Sr3Pd4Bi4 [Immm]
functional: r²SCAN+rVV10
states at the Fermi level: 0.47 per eV per atom

YCu2Ge2 [I4/mmm]
functional: r2SCAN meta-GGA
magnetic moment: 0.00 μB/atom

film of orthorhombic CaTi2O4(001) on hexagonal InGaO3(0001)
functional: r²SCAN+rVV10
shortest distance across: 2.26 Å
interface dipole: -0.94 eV

triplite-type Co2(PO4)F
functional: r²SCAN+U
distance to the next valence band of its spin: 0.01 eV

CaMgAl3 [I-4m2]
functional: r2SCAN meta-GGA
mean interband ε2 from 800 to 2500 nm: 23

Zn2Ga6Al [R3]
functional: r2SCAN meta-GGA
mean Bader charge (Zn): -0.15 e
mean Bader charge (Ga): -0.13 e
mean Bader charge (Al): 1.07 e

C9H18Cl2N6OS [P-1]
functional: r²SCAN+rVV10
electrons per atom (filled shells, N 2p): 3.7
band centre from the valence band top (filled shells, N 2p): -5.53 eV
electrons per atom (filled shells, S 3p): 3.8
band centre from the valence band top (filled shells, S 3p): -2.98 eV
electrons per atom (filled shells, Cl 3p): 5.7
band centre from the valence band top (filled shells, Cl 3p): -1.02 eV

roquesite (CuInS2)
functional: r2SCAN meta-GGA
lowest optical phonon at the zone centre (negative if imaginary): 71.95 cm⁻¹
mean lattice thermal conductivity at 300 K: 8.908 W/(m K)
lattice thermal conductivity across the c axis at 300 K: 8.909 W/(m K)
lattice thermal conductivity along the c axis at 300 K: 8.905 W/(m K)
mean lattice thermal conductivity at 300 K with a single isotope of each element: 8.943 W/(m K)
measured: thermal conductivity = 0.037 W/(cm K) (chalcopyrite)

ceria (CeO2) [Fm-3m]
functional: revPBE
isotropic shear modulus: 64.6 GPa
isotropic Young's modulus: 171 GPa
isotropic Poisson's ratio: 0.326
elastic constant C11: 319 GPa
elastic constant C12: 86.4 GPa
elastic constant C13: 86.4 GPa
measured: shear modulus = 82.7 GPa (cubic fluorite, ceramic, ultrasonic shear sound speed and XRD density), Young's modulus = 200 GPa (ceramic, 297 K), Poisson's ratio = 0.3 (fluorite), C11 = 403 GPa (Brillouin scattering), C12 = 105 GPa (Brillouin scattering)

Zr3Fe5P4 [Pm]
functional: r2SCAN meta-GGA
magnetic moment: 0.00 μB/atom

V2O3F [C2]
functional: r²SCAN+U
energy above hull: 2 meV/atom
density: 4.45 g/cm³
measured: V2O3F (rutile, P42/mnm): density = 4.57 g/cm³ (X-ray density, X-ray cell)

TiCo4Si2 [P4_2/mnm]
functional: r2SCAN meta-GGA
states at the Fermi level per eV per atom of its element (Ti 3d): 1.14
states at the Fermi level per eV per atom of its element (Co 3d): 0.81
states at the Fermi level per eV per atom of its element (Si 3p): 0.18